Computed values

Compound, Symmetry, Case, Theory, Volume [Å³ per atom], experiment
TiTaRe2, Fm-3m, -, PBEsol, 15.3, -
C20H8S2, P21/c, at 1.5 GPa, r2SCAN+D3(BJ), 9.7, "C20H8S2 (P21/c) at ambient pressure: volume = 10.75 Å³/atom (173 K, diffraction)"
Al12Si, Im-3, -, r2SCAN, 16.6, -
Ni2Ga2Sn, P-3m1, -1.5% biaxial strain in the (0001) plane, CHGNet 0.3.0 (machine-learned potential), 15.6, -
InSnO3, P-31m, "(0001) biaxial strain, ε = -0.8%", PBEsol, 16.9, -
RhTc2O8, C2/m, -, r2SCAN+rVV10, 12.6, -
C8H6I4, P-1, at 4.5 GPa, LDA, 13.1, -
CaMgHg2Zn3S7, Cm, at 1 GPa, PET-MAD-S 1.6 (machine-learned potential), 22.8, -